DFT results

crystal  space group  functional  result  experimental value
monoclinic Na₂O₃Ru  C2/m  r2SCAN meta-GGA  average volume per atom 11 Å3/atom  Na2O3Ru (C2/c): volume 11.30 Å³/atom (diffraction)
rhombohedral H₃LiMg  R3c  r2SCAN meta-GGA  average volume per atom 9 Å3/atom  -
alpha-N₂SZr₂  -  r2SCAN meta-GGA  average electron effective mass 0.43 m_0  -
hexagonal La₃Sb₃ScTe₂  P6₃/mcm  r²SCAN+rVV10  majority-minus-minority spin polarisation of the current 0.0 %; Fermi velocity (RMS average) 6.10 10⁵ m/s; minimum plasma frequency over all directions 1.29 eV; bulk resistivity times mean free path, ρ0λ 43.6 10⁻¹⁶ Ω m²; ρ0λ along the optimal transport axis 18.3 10⁻¹⁶ Ω m²; worst-axis ρλ product 140.6 10⁻¹⁶ Ω m²  -